DFT results

Task: estimate the PBEsol result for a neutral Cu vacancy in BaCu2GeS4 (space group P3121) (24-atom cell).
Answer: calculated maximum bandgap in the neighbourhood of the Fermi energy 1.337 eV and calculated electronic gap between occupied and empty levels 0.000 eV
Experimentally, undoped BaCu2GeS4 (P3121) has a band gap of 2.47 eV (powder).

Task: estimate the r2SCAN result for PdZr$_3$Si$_3$ (space group C2/m, #12) ((001) in-plane biaxial strain of +4.5%).
Answer: distance from palladium to the furthest atom in its first coordination sphere 2.515 Å and lattice strain perpendicular to the (001) planes -3.093 %

Task: estimate the r2SCAN+rVV10 result for InAgGeS4 (space group No. 82).
Answer: E$_{hull}$ 4 meV atom⁻¹, E$_{coh}$ 3.66 eV/atom and ρ 4.16 g/cm³

Task: estimate the r2SCAN with spin–orbit coupling result for electron carriers in NaGe$_3$P$_3$ (space group Pmc2$_1$, #26).
Answer: peak thermoelectric power factor per relaxation time at 300 K for a thermopower magnitude of 100 μV/K or more 2.5 ×10¹⁰ W/(m K² s)